Calculated properties

When α-quartz silicon dioxide is calculated with PET-OMAD-S (machine-learned potential), the volume is 12.9 Å³/atom. When it is measured, the volume is 12.54 Å³/atom (diffraction). We ran rVV10 on monoclinic Mo4TeSSe6 [Cm] and found that its volume is 21.6 Å³/atom. We ran r2SCAN+D3(BJ)-ATM on monoclinic NaLiCdI4 [P2/m] and found that its volume is 33.2 Å³/atom. We ran SevenNet-0 (machine-learned potential) on hexagonal BaPb5Sr2Ta4O18 [P-6] and found that its volume is 16.7 Å³/atom.